First-principles data

HgSb4Se7 [P-3m1] by r2SCAN+rVV10 -> mean electron mass 0.14 m_e
CsKSeO<sub>3</sub> [P-3m1, #164] by r²SCAN -> field gradient Vzz (Cs) 3.82 ×10²¹ V/m², field gradient's asymmetry (Cs) 0.00, quadrupole coupling size (Cs) 0.317 MHz, highest NQR line (Cs) 0.068 MHz, field gradient Vzz (Se) -32.8 ×10²¹ V/m², field gradient's asymmetry (Se) 0.00
V2Pt3S3Se7 [Cm], sheet, 1 layer by HSE06+D3(BJ) (remark: doubtful) -> surface ionization energy 5.78 eV
La<sub>8</sub>As<sub>4</sub>PSe<sub>3</sub> [R-3m, #166] by r2SCAN+rVV10 -> field gradient Vzz (P) -0.46 ×10²¹ V/m², field gradient's asymmetry (P) 0.00, field gradient Vzz (Se) 1.21 ×10²¹ V/m², field gradient's asymmetry (Se) 0.72
RbK2AmV2O8 [P-3m1] by r²SCAN -> net moment 0.43 μB/atom
Ti<sub>3</sub>PdC [Imma, #74] by r²SCAN -> volume 14.2 Å³/atom
Hf<sub>6</sub>NO [R-3, #148] by GGA-PBEsol -> lowest optical phonon at the zone centre (negative if imaginary) 90.03 cm⁻¹
Mg<sub>3</sub>ZnO<sub>4</sub> [Pmmm, #47], CB electrons by r2SCAN with spin–orbit coupling -> Seebeck coefficient at 300 K (doping 1e+18 per cm³) -354 μV/K, Seebeck coefficient at 300 K (doping 1e+19 per cm³) -169 μV/K, Seebeck coefficient at 300 K (doping 1e+20 per cm³) -48 μV/K
Ba<sub>2</sub>NbSbO<sub>6</sub> [Pmmn, #59] by r²SCAN -> mean electron mass 1.00 m_e
Sb<sub>2</sub>TeSe<sub>2</sub> [Pnma, #62] by r2SCAN+rVV10 -> mean electron mass 0.21 m_e
Ba<sub>2</sub>Mn<sub>2</sub>Sb<sub>2</sub>O(0001) surface [P6<sub>3</sub>/mmc, #194], outermost layer Mn, subsurface Sb, from the bulk band edges by HSE -> surface ionization energy 4.87 eV
Fe<sub>4</sub>ZnGa(010) surface [C2/m, #12], 8.1 Å film by GGA-PBEsol -> net moment 1.55 μB/atom
Na<sub>2</sub>Sc<sub>2</sub>PaS<sub>6</sub> [C2/m, #12] by r²SCAN -> volume 23.3 Å³/atom
SrBi2O4 [C2/m], O vacancy, site 4i at 0.33 0 0.58, in the growth that favours it most by r2SCAN+rVV10 with HSE06 band edges (remark: further charges may be stable) -> formation energy with Fermi level at valence band top (charge +2) -3.13 eV, formation energy with Fermi level at valence band top (charge +1) -0.89 eV, formation energy with Fermi level at valence band top (charge 0) 1.35 eV
SnI<sub>2</sub> [C2/m, #12], CB electrons by r2SCAN with spin–orbit coupling -> Seebeck coefficient at 300 K (doping 1e+18 per cm³) -403 μV/K, Seebeck coefficient at 300 K (doping 1e+19 per cm³) -215 μV/K, Seebeck coefficient at 300 K (doping 1e+20 per cm³) -100 μV/K, Seebeck coefficient at 300 K (doping 1e+21 per cm³) -35 μV/K
CoSb<sub>2</sub>O<sub>4</sub>(210) surface [P4<sub>2</sub>/m, #84], outermost layer a half-occupied layer of Co, subsurface SbO<sub>2</sub>, from the bulk band edges by r2SCAN+U -> surface ionization energy 5.62 eV
KPdRhF6 [Imma] by r²SCAN -> energy of formation -1.96 eV/atom
NiRuGe4 [I4/mcm] by r²SCAN -> unscreened plasma energy of free electrons 4.43 eV, least unscreened plasma energy over polarisations 3.78 eV, lowest plasmon 18.74 eV, sunlight absorbed by an opaque piece 45 %, daylight through a 10 nm film 29 %, width of hyperbolic range 0.00 eV
Sc<sub>6</sub>InSi<sub>2</sub> [Immm, #71] by r²SCAN -> elastic constant (C11) 130 GPa, elastic constant (C12) 49.9 GPa, elastic constant (C13) 53.7 GPa, elastic constant (C22) 135 GPa, elastic constant (C23) 51.0 GPa, elastic constant (C33) 137 GPa
Na<sub>2</sub>Cr<sub>2</sub>TiS<sub>6</sub> [C2/m, #12] by r²SCAN -> net moment 0.00 μB/atom
Os(0001) on BeO(11−20) (wurtzite structure) by r2SCAN+rVV10 (remark: this method failed a lab check: a work of adhesion's change between two substrates) -> work of separation 1.09 J/m², work of adhesion (at most twice the metal's surface energy) 1.09 J/m², contact angle 134 degrees
In<sub>2</sub>GeS [R-3m, #166] by HSE -> bulk modulus 60 GPa
CsLiZnCl<sub>4</sub> [P2<sub>1</sub>/m, #11] by r²SCAN -> r2SCAN gap without the coupling 5.07 eV
GaAlB<sub>2</sub>Sb<sub>4</sub> [Cm, #8] by SevenNet-0 (machine-learned potential) (remark: without LO-TO splitting) -> top optical phonon 511 cm-1
Sc<sub>6</sub>Rh<sub>2</sub>Au [Immm, #71] by r²SCAN -> plasma frequency 1.48 eV, rms Fermi velocity 1.41 ×10⁵ m/s, resistivity times mean free path 35.6 ×10⁻¹⁶ Ω m², lowest plasma frequency 1.18 eV, highest plasma frequency 1.61 eV, resistivity times mean free path along best axis 30.3 ×10⁻¹⁶ Ω m²
Zn<sub>15</sub>Ga [P-6m2, #187] by r²SCAN -> plasma energy (a) 7.3 eV, plasma energy (c) 9.2 eV
Li<sub>2</sub>FeV(P<sub>2</sub>O<sub>7</sub>)<sub>2</sub> [P1, #1] by r2SCAN+U -> effective density of valence states at 300 K 4.5e+20 per cm³, distance to the next valence band of its spin 0.17 eV, distance to the valence top of the other spin 1.61 eV
hexagonal La<sub>2</sub>O<sub>3</sub>, Al<sub>La</sub>–Sr<sub>La</sub> by r²SCAN -> transition level above valence band (0/-1) 0.23 eV
LaGeN<sub>2</sub> [C2/c, #15] by r²SCAN -> energy of formation -0.88 eV/atom
Mg<sub>3</sub>Al<sub>2</sub>Si<sub>3</sub>O<sub>12</sub> [Ia-3d, #230] by r²SCAN -> mean electron mass 0.42 m_e
Bi<sub>2</sub>CoRuO<sub>8</sub> [Cmmm, #65] by r2SCAN+U -> mean Bader charge (Bi) 2.49 e, mean Bader charge (Co) 1.50 e, mean Bader charge (Ru) 2.04 e, mean Bader charge (O) -1.07 e
PdTe<sub>2</sub> [Pa-3, #205], at 4 GPa by SCAN -> calculated band gap 0.00 eV; vs lab value: PdTe2 (P-3m1) at ambient pressure: band gap 0 eV (a metal, no gap)